* Ag2Se (P4/nmm): HSE06 mean atomic volume 26 Å3/atom [experiment: Ag2Se (P212121): volume = 19.86 Å³/atom (290 K, diffraction)]
* tetragonal BiZnO2Cl (P4/nmm, #129): r2SCAN+D4 magnetic moment per atom 0.0 μB/atom
* hexagonal titanium niobium nitride TiNb2N3 (P-6m2, #187): LDA ΔEf -1.7 eV atom⁻¹
* rhombohedral beryllium mercury sulfide BeHgS2 (R3m, #160): PET-OMat-S (machine-learned potential) C44 30.13 GPa, Voigt-Reuss-Hill Poisson ratio ν_VRH 0.306, aggregate compressional wave velocity VP 4.203 km/s, speed of sound (shear waves, polycrystal) 2.223 km/s, Debye characteristic temperature from elastic data 272.3 K
* CrB-type NbB: PBEsol DOS near EF (about ±0.2 eV) 0.236 states/eV per atom, Fermi velocity averaged over the Fermi surface 5.930 10⁵ m/s, orientationally averaged unscreened plasma frequency 4.851 eV, ⟨ρλ⟩ (orientational average) 14.06 10⁻¹⁶ Ω m²
* Sr2LuAsO6 (C2/m): r2SCAN mass density 6.86 g/cm^3, decomposition energy ΔEd (compound minus competing phases) 51 meV/atom, cohesion energy 5.64 eV atom⁻¹
* Li2ZrS3 (C2/m): PBE mass density 3.07 g/cm^3, decomposition energy ΔEd (compound minus competing phases) 23 meV/atom, cohesion energy 4.60 eV atom⁻¹
* tetragonal cesium vanadium hydride CsVH3 (P4/mmm, #123): r2SCAN+rVV10 mass density 3.81 g/cm^3, decomposition energy ΔEd (compound minus competing phases) 532 meV/atom, cohesion energy 2.38 eV atom⁻¹, N(EF) 0.24 per eV per atom
* tetragonal CuGaGe2P4 (I-4, #82), temperature: 300: Boltzmann equation in PET-MAD, on a structure that the potential relaxed and DFT didn't average lattice thermal conductivity at room temperature from the Boltzmann transport equation with a machine-learned potential 34.20 W/mK, lattice thermal conductivity (LTC) along the highest-LTC direction, MLFF-based BTE, 300 K 34.39 W/mK, LTC in the most thermally resistive direction at room temperature from the phonon Boltzmann equation with MLIP force constants 33.83 W/mK, highest-to-lowest directional ratio of lattice thermal conductivity κl at room temperature obtained by solving the BTE with a machine learning potential (MLP) 1.02, isotopically pure mean κL at room temperature (MLIP, BTE) 36.10 W/mK, average phonon broadening relative to mode frequency at room temperature from the BTE with a machine-learning force field 0.9 %
* zincblende InSb (F-43m, #216): PBEsol a 6.523 Å, mass density 5.661 g/cm^3, mean nearest-neighbour distance 2.825 Å, Sb–neighbour distance averaged over the 4 closest atoms 2.825 Å [experiment: a = 6.46 Å (zincblende, single crystal, 300 K), density = 5780 kg/m³, or 5.78 g/cm³ (zincblende, 298 K)]
* tetragonal ordered KI0.5Br0.5 (P4/mmm, #123): PET-OMAD-S (machine-learned potential) mean atomic volume 39 Å3/atom
* MnFe2Ir2Pt (C2/m): r2SCAN ΔEf -0.3 eV atom⁻¹
* LiNi2FeO4 (Imma): r2SCAN+U (remark: the magnetic order is undecided) magnetic moment per atom 0.6 μB/atom
* anatase (TiO2), +4.5% biaxial strain in the (110) plane: PBEsol out-of-plane strain normal to (110) -4.889 %
* FeCo2Ni2Al3 (Pn-3m): r2SCAN ΔEf -0.5 eV atom⁻¹
* anatase HfO2, +0.5% biaxial strain in the (001) plane: HSE06@PBE calculated energy gap 6.2 eV [experiment: HfO2 (phase not stated): band gap = 6.0 eV (gate dielectric)]
* tetragonal rubidium lithium telluride RbLi6Te (P4/mmm, #123): r2SCAN+rVV10 mass density 1.72 g/cm^3, decomposition energy ΔEd (compound minus competing phases) 208 meV/atom, cohesion energy 1.89 eV atom⁻¹, N(EF) 0.29 per eV per atom
* tetragonal Ta2WCu intermetallic (P4/mmm, #123): LDA mean atomic volume 15 Å3/atom
* BaAlGeH (P3m1): HSE06@PBE calculated min. direct gap 1.696 eV
* NaYS2 (R-3m), on the lattice of NaInS2: PBEsol lowest zone-center optical phonon frequency (negative if imaginary) 146.2 cm^-1
* rhombohedral yttrium carbide Y2C (R-3m, #166), +1.5% uniaxial strain along [0001]: r2SCAN lowest zone-center optical phonon frequency (negative if imaginary) 128.7 cm^-1
* hexagonal titanium cobalt germanide TiCoGe (P-62m, #189): PBE elastic shear modulus 74.9 GPa, E-modulus 195 GPa
* rhombohedral sodium thallium oxide NaTlO2 (R-3m, #166): r2SCAN ΔEf -1.3 eV atom⁻¹
* layered antiperovskite Li7O2Br3: r2SCAN high-frequency dielectric constant ε∞ (r2SCAN) 3.28
* tetragonal Ta3Ru2Al intermetallic (P4/mmm, #123): MACE-MPA-0 (machine-learned potential) (remark: without LO-TO splitting) highest phonon wavenumber at q = 0 (without LO–TO splitting) 225 cm^-1
* trigonal lanthanum aluminum germanide LaAl2Ge2 (P-3m1, #164), +2% uniaxial strain along [0001]: PBEsol electron-phonon resistivity at 300 K 22 μΩ·cm
* orthorhombic cesium zinc sulfide Cs2Zn3S4 (Ibam, #72): r2SCAN+rVV10 mass density 4.34 g/cm^3, decomposition energy ΔEd (compound minus competing phases) -40 meV/atom, cohesion energy 3.29 eV atom⁻¹ [experiment: density = 4.22 g/cm³ (Cs2Mn3S4 type, directly measured density)]
* tetragonal strontium copper antimonide SrCu2Sb2 (P4/nmm, #129): r2SCAN energy width of the hyperbolic regime 0.54 eV, CIE 1976 a,b chroma 11, L* colour parameter 69, CIELAB red–green component -3, CIELAB yellow-blue coordinate b* -10, smallest eigenvalue of the plasma frequency tensor 2.50 eV
* cubic lithium lutetium oxide LiLuO2 (Fd-3m, #227): HSE06 magnetic moment per atom 0.0 μB/atom
* cubic cesium yttrium fluoride Cs3YF6 (Fm-3m, #225): HSE06 calculated energy gap 7.8 eV
* tetragonal tantalum silicide Ta2Si (I4/mcm, #140), at 8 GPa: PBEsol mean atomic volume 15 Å3/atom
* chalcopyrite CuGaSe2 (I-42d, #122): r2SCAN+rVV10 decomposition energy for Se(s) loss 0.89 eV per Se atom, first-step mass loss due to Se release 32.5 %